crystal  symmetry  case  experiment  theory  result
fluorite CdF2  Fm-3m  -0.75% uniaxial deformation along [111]  unstrained CdF2 (Fm-3m): smallest direct gap 8.4 eV  DFT-HSE06  calculated E_g^dir 5.709 eV
Na3NpO4(OH)2  Fdd2  -  -  DFT-HSE06  electronic contribution to the dielectric constant 2.72; refractive index 1.65; double refraction 0.055; sub-bandgap reflectance 0.060; electronic polarizability 13.2 Å³ per formula unit
27R-SiC  -  interstitial hydrogen atom (H_i)  -  DFT-HSE06  (+/-) level relative to the valence band maximum 1.83 eV; (+/-) level's depth below the conduction band minimum 1.09 eV
Y3WB7  Cmcm  -  -  HSE06 + SOC  undoped conductivity σ divided by scattering time τ at 300 K 41 ×10¹⁸ per Ω m s; undoped conductivity σ divided by scattering time τ at 600 K 51 ×10¹⁸ per Ω m s; undoped conductivity σ divided by scattering time τ at 900 K 61 ×10¹⁸ per Ω m s
ScInTe3  R3m  -  -  optB86b-vdW  heat of formation -0.75 eV per atom
Ca2MgTeS2  Immm  -  -  optB88-vdW  volume 24.0 Å^3/atom
Zr12AlSn3  P4/mmm  -  -  DFT-r2SCAN  unscreened Drude ħω_p 3.14 eV; lowest bare plasma energy over all polarisations 2.78 eV; energy of the lowest-lying plasmon 16.02 eV; plasmonic figure of merit −ε′/ε″ at 633 nm 0.12; absorptance averaged over the solar spectrum in the opaque limit 39 %; T_lum (film thickness 10 nm) 24 %
ZrVI6  P-31m  -  -  r2SCAN+U+rVV10 shifted to the HSE06 gap  calculated optical absorption onset relative to E_g 0.03 eV; energy at which direct absorption first reaches 10 per micrometre 2.22 eV; α_dir(589 nm) 0.00 per μm; ideal solar cell efficiency for a 0.5 μm thick absorber with direct absorption only 18.0 %
ordered AgGe0.5Si0.5S2  Pmn21  -  -  DFT-r2SCAN  n-type DOS effective mass 1.4 m0; effective conduction band density of states (300 K) 4.2e+19 cm^-3; energy separation to the next conduction band 0.05 eV; m_h 0.69 m0; hole density-of-states effective mass 2.0 m0; effective valence band density of states (300 K) 6.9e+19 cm^-3
Ti6Sb2P  P-62m  -  -  DFT-r2SCAN  shear modulus of elasticity 61.1 GPa; E 159 GPa; Poisson coefficient 0.30; D_calc 5.96 g/cm³; bulk modulus under hydrostatic loading 130 GPa; universal anisotropy index (5G_V/G_R + K_V/K_R − 6) 0.16
La2Ni3ZnSb4  P-4m2  -  -  MACE-MPA-0 (machine-learned potential)  heat of formation -0.65 eV per atom
LaCuOTe  P4/nmm  -  band gap 2.29 eV (powder, 293 K, diffuse reflectance)  DFT-HSE06  calculated energy gap 2.21 eV